Computed values

Ir1 Sr2 [C2/m, monoclinic]; r2SCAN meta-GGA; interband ε2 (3 eV) 9.4; interband ε2 (5 eV) 4.3
film of Fm-3m NaF(100) on Pnnm FeSe2(010), coincidence cell 2; r2SCAN+rVV10; work of separation 0.221 J/m²; shortest distance across 3.07 Å; interface dipole -0.199 eV
Na2Ta2SeS3 [P3m1]; r2SCAN meta-GGA; energy above hull 7 meV/atom; cohesive energy 4.98 eV/atom; density 6.63 g/cm³; formation energy with spin-orbit coupling -1.290 eV/atom
Cu2 Sr5 Zn1 [I4/mcm, tetragonal]; r2SCAN meta-GGA; log moment slope with log volume -0.95; hydrostatic bulk modulus 23.0 GPa
NiNCl2 [C2/m]; HSE06 hybrid DFT; calculated least direct gap 4.94 eV
SrMg2Bi2 [P-3m1], Mg migration by the interstitial mechanism, charge: 2, path: the easiest; HSE06 on a learned potential's paths; migration barrier 0.69 eV
F6 Hf1 V1 [I4/mmm, tetragonal]; PET-OMat-S (machine-learned potential); volume 17 Å³ per atom [measured: F6 Hf1 V1 (Fm-3m): volume = 16.25 Å³/atom (diffraction)]
tetragonal Sr2CoOsO6(1 0 0) surface, a half-occupied layer of O termination above a half-occupied layer of O and Sr2CoOsO2; r2SCAN meta-GGA; work function 4.6 eV
Ba1 S2 Sn1 [P2_1/c, monoclinic]; RPBE (remark: it relaxed far from the starting structure); energy of formation -1.3 eV per atom
Li2 O7 P2 Pd1 [Imma, orthorhombic], at 600 K; r2SCAN meta-GGA; lattice thermal conductivity within one 100 nm grain (a) 1.8 W/(m K); lattice thermal conductivity within one 100 nm grain (b) 2.9 W/(m K); lattice thermal conductivity within one 100 nm grain (c) 1.4 W/(m K)
Zr2TaNbGe2 [Immm], +3% biaxial strain in the (001) plane, other dimensions held; DFT (PBEsol); density of states within about 0.2 eV of the Fermi level 0.522 states/eV per atom; energy relative to the unstrained cell 36.19 meV/atom; mean in-plane stress, positive in tension 9.764 GPa
film of Pm-3m NbIr3(110) on F-43m BeTe(110); r2SCAN+rVV10 (remark: this method failed a lab check: work of separation); work of separation 2.65 J/m²
Ag3 Ga9 In1 [C2/m, monoclinic]; r2SCAN meta-GGA; permittivity at 633 nm (ε1) -39; permittivity at 633 nm (ε2) 26
Pt1 S2 Se6 Sn3 [P2/m, monoclinic]; optB88-vdW; hole mass (harmonic mean over directions) 0.539 m_e
Fm-3m CrN(100) deposited on Fm-3m CaSe(100); r2SCAN+rVV10 with HSE06 band edges; valence offset (film less substrate) 0.494 eV; conduction offset (film less substrate) -0.734 eV
Ge1 Sn1 Sr2 [Amm2, orthorhombic]; r2SCAN+rVV10; energy of formation -0.8 eV per atom
Au1 Cs2 In3 Te6 [C2/c, monoclinic]; r2SCAN+rVV10; energy of formation -0.7 eV per atom
Au4 Ba4 Sr1 [C2/m, monoclinic]; r2SCAN meta-GGA (remark: metallic, and in good metals electrons carry most of the heat); bulk over shear modulus 2.26; longitudinal sound speed 2.37 km/s; transverse sound speed 1.25 km/s; mean sound speed 1.40 km/s; Debye temperature 122 K; minimum lattice thermal conductivity 0.23 W/(m K)
NbZnNO [P4/nmm]; r2SCAN meta-GGA; density 7.125 g/cm³; mean distance to the nearest neighbour 2.196 Å; lattice constant a 3.156 Å; lattice constant c 8.813 Å; mean distance from the Zn site to its 8 nearest neighbours 2.508 Å
LuMo6Se8 Chevrel phase; r2SCAN meta-GGA; wavelength (dip in reflectance) 400 nm; reflectance (dip in reflectance) 41 %
Au4 Bi1 Sr2 Zn3 [P-4m2, tetragonal]; r2SCAN meta-GGA; states at the Fermi level per eV per atom of its element (Sr 4d) 0.51; states at the Fermi level per eV per atom of its element (Au 5d) 0.066; states at the Fermi level per eV per atom of its element (Zn 3d) 0.005; states at the Fermi level per eV per atom of its element (Bi 6s) 0.046; states at the Fermi level per eV per atom of its element (Bi 6p) 0.47
S3 Se1 Zr2, freestanding sheet; r2SCAN meta-GGA; hole mass (harmonic mean over directions) 0.254 m_e
Bi8 Sn3 [P-1, triclinic]; r2SCAN+rVV10; states at Fermi level with spin-orbit coupling 0.45 per eV per atom
Co1 Rb3 Rh2 Se6 [C2/m, monoclinic]; r2SCAN meta-GGA; field gradient Vzz (Co) 0.23 ×10²¹ V/m²; field gradient's asymmetry (Co) 0.34; quadrupole coupling size (Co) 2.34 MHz; highest NQR line (Co) 0.496 MHz; field gradient Vzz (Rh) 1.30 ×10²¹ V/m²; field gradient's asymmetry (Rh) 0.05
Na on InAlAs2(110); r2SCAN with HSE06 band edges (remark: this method failed a lab check: a barrier's change between two contacts on one III–V crystal; this method failed a lab check: a barrier's change between two nitrides or other such compounds on Si or Ge); hole barrier 1.16 eV
Al3 Ga3 Os4 Ru5 Si9 [P-1, triclinic]; r2SCAN meta-GGA; density 8.88 g/cm³; cohesive energy 5.78 eV/atom
Cd3 Se4 Zn1 [P-43m, cubic], Zn-site vanadium, 1 in 4; vdW-DF-cx (remark: doubtful: it includes the strain energy of another functional's geometry); substitution energy 1.4 eV
Ag1 In1 Mn1 Te3 [Cm, monoclinic]; r2SCAN+rVV10; hole mass (along b) 0.27 m_e; hole mass (along c) 1.8 m_e; hole mass (normal to the bc plane) 25 m_e
AgGaO2 [Pna21]; r2SCAN+SOC (remark: The undoped crystal's own electrons and holes change the coefficient by 10 μV/K or more up to 10¹⁹ per cm³ at 600 K and up to 10²⁰ at 900 K, and the second set's often at heavier doping and lower temperature too. Those values, of which some even have their sign reversed, hang on the gap, and on giving electrons and holes the same relaxation time. r2SCAN usually makes a gap too narrow. HSE06 gives these bands a gap of 1.78 eV; The holes are so heavy that they may hop rather than move in bands, which the calculation assumes); undoped carriers of each sign (600 K) 3.6e+17 per cm³; undoped carriers of each sign (900 K) 5e+18 per cm³
pyrite-type SnO2, conduction electrons; PBEsol on HSE06 bands; drift mobility at 300 K 300 cm²/(V s); weighted mobility at 300 K 25 cm²/(V s); diffusion coefficient at 300 K 7.8 cm²/s; momentum relaxation time at 300 K 34 fs; acoustic branches share of resistance to nearest 5 percent 0.00; conductivity mass at 300 K 0.20 m_e
Cs5AsS4Br2 [Amm2]; r2SCAN+rVV10; distance to the next valence band 0.00 eV
double perovskite Ba2MgMoO6; r2SCAN+U; net moment 0.0 μB per atom